Formula	Space group	observed	Theory	Remark	Result
Mn2GaCr3Se8	R-3m	-	HSE	-	calculated smallest direct gap 1.06 eV; calculated E_gap with SO coupling 0.94 eV
Ba1 In4 Se7	No. 7	-	HSE	-	calculated smallest direct gap 2.12 eV
Br6 In1 Lu1	No. 5	-	r2SCAN+rVV10	-	calculated smallest direct gap 3.13 eV
AgIn2Te3At	Cm	-	HSE	-	calculated smallest direct gap 1.10 eV; calculated E_gap with SO coupling 0.87 eV; calculated lowest direct bandgap including spin-orbit interaction 0.87 eV
Cl2 F2 Sr1	No. 12	-	HSE	-	calculated smallest direct gap 4.57 eV; calculated E_gap with SO coupling 4.50 eV
Mn1 Te6 Tl2 Zr2	No. 12	-	HSE	-	calculated smallest direct gap 0.71 eV
Ag1 As1 Cu2 Te4	No. 121	-	HSE	-	calculated smallest direct gap 0.12 eV; calculated E_gap with SO coupling 0.00 eV
PtVO4	I41md	-	HSE	-	calculated smallest direct gap 2.36 eV
Mn1 O7 Sr3 Ti1	No. 63	-	HSE	-	calculated smallest direct gap 3.14 eV
In2 O6 Sn1 Zn1	No. 146	-	GW (G0W0 from r2SCAN)	-	calculated smallest direct gap 3.38 eV; VBM quasiparticle weight Z 0.77; renormalisation factor Z at the conduction-band minimum 0.83; calculated E_gap with SO coupling 3.32 eV; calculated lowest direct bandgap including spin-orbit interaction 3.37 eV
Ag3 K1 Te2	No. 12	-	HSE	-	calculated smallest direct gap 0.99 eV; calculated E_gap with SO coupling 0.80 eV
Sb3 Se6 Y1	No. 11	-	HSE	-	calculated smallest direct gap 1.29 eV
Ag2WO4	Pnn2	optical gap = 3.22 eV (at an unstated temperature, on a commercial sample)	HSE06+D3	-	calculated smallest direct gap 3.38 eV
Ag2 Hg1 S2 Se2 Si1	No. 42	-	HSE	-	calculated smallest direct gap 1.29 eV; calculated E_gap with SO coupling 1.06 eV; calculated lowest direct bandgap including spin-orbit interaction 1.27 eV
Ce1 Cs2 Se6 Tb2	No. 12	-	HSE	4f levels left out	calculated smallest direct gap 2.11 eV
erbium oxide hydroxide (ErO(OH))	No. 11	-	HSE	4f levels left out	calculated smallest direct gap 5.81 eV